First-principles data

| Formula | Space group | experimental value | Method | Incompressibility [GPa] |
|---|---|---|---|---|
| SrLa₂Se₃ | P3̄m1 | - | r²SCAN+rVV10 | 63 |
| GaIrS | Pmn2₁ | - | DFT-r2SCAN | 142 |
| Zr₅Mo | C2/m | - | DFT-r2SCAN | 98 |
| Ba₂Cu₃Ga | Pmm2 | - | DFT-HSE06 | 34 |
| TaVW₂S₈ | Pmm2 | - | r²SCAN+rVV10 | 57 |
| Y₂Au₃Si₂ | C2/m | - | DFT-r2SCAN | 115 |
| Ca3RhIn3Sn2 | P-62m | - | DFT-r2SCAN | 57 |
| Rb₃ClBr₂ | P3̄m1 | - | DFT-r2SCAN | 15 |
| cuprous chromite | P6₃/mmc | CuCrO2 (R-3m): bulk modulus = 156.7 GPa (powder, high-pressure X-ray diffraction) | r²SCAN+U | 170 |
| Ti₂CoGa₂ | I4₁/amd | - | DFT-r2SCAN | 140 |
| Ni₈Li₃Cu | P3̄m1 | - | DFT-PBEsol | 140 |
| Ir₃WO₈ | Immm | - | DFT-PBEsol | 288 |
| BaLaBiTe | P4/mmm | - | DFT-r2SCAN | 40 |
| Mn12Fe17 | I-43m | - | DFT-r2SCAN | 115 |
| CaInICl₂ | Cmc2₁ | - | DFT-PBEsol | 15 |
| Sn₂TeS₆ | P3̄1m | - | PET-OMat-S+D3(BJ) (machine-learned potential) | 31 |